Calculated properties

## Y5Si4 (Pnma)
r2SCAN meta-GGA results
mean on-site force constant Φii of Y: 105 N/m
mean on-site force constant Φii of Si: 104 N/m

## coesite (SiO2) (C2/c), -0.8% biaxial strain in the (010) plane
HSE06 hybrid DFT results
volume: 11 Å^3/atom
experiment: unstrained SiO2 (C2/c): volume = 11.39 Å³/atom (diffraction)

## InGa3P2Sb2 (C2)
r2SCAN meta-GGA results
volume: 26 Å^3/atom

## BiP2O7 (P21)
r2SCAN meta-GGA results
O 2p electron count per atom (filled states): 5.0
oxygen 2p band centre (filled states only, Fermi level at zero): -3.57 eV

## olivine-type MgAl2S4, Al-on-S antisite defect, Wyckoff site 4c, atomic coordinates 0.07, 0.25, 0.77
r²SCAN with HSE06 band edges results
remark: further charges may be stable
no-phonon line energy for hole trapping by the defect in charge state +1: 2.07 eV
Franck–Condon relaxation energy on hole trapping by the +1 charge state: 0.79 eV
avg. phonon energy (h⁺ capture at q = +1): 35 meV
HR factor S, lower limit (h⁺ capture, charge state +1): 22.6
classical hole capture barrier from the configuration coordinate diagram (initial charge +1): 0.51 eV
photoluminescence peak energy for radiative recombination of a valence-band hole with the defect in charge state +1: 1.27 eV

## Ca4Sn5Ge2 (P2/m)
r2SCAN meta-GGA results
colour parameter L*: 76
CIE a*: 4
color parameter b*: -2
CIELAB chroma C*: 5

## Pb2TiO(AsO4)2 (C2/c)
HSE06 hybrid DFT results
volume: 13 Å^3/atom

## ZnGa12Al7 (R-3)
r2SCAN meta-GGA results
ε″ (interband, 0.5 eV): 359
ε″ (interband, 0.75 eV): 206
ε″ (interband, 1 eV): 124
ε″ (interband, 1.25 eV): 74
ε″ (interband, 1.5 eV): 48
ε″ (interband, 2 eV): 22

## MgNi2 (Fd-3m)
r2SCAN meta-GGA results
calculated bandgap: 0.0 eV

## Fe4Ni2GeSi (P-4m2)
HSE06 hybrid DFT results
calculated band gap in one spin channel: 0.85 eV

## NaMg6GaO8 (P4/mmm), (201) surface
r2SCAN meta-GGA results
remark: may be polar
surface energy γ: 1.3 J m⁻²

## anatase TiO2 (I41/amd), Y on Ti's site
HSE06 hybrid DFT results
remark: the host may rearrange around Y_Ti(+1)
net spin magnetic moment ms at defect charge +1: 2 Bohr magnetons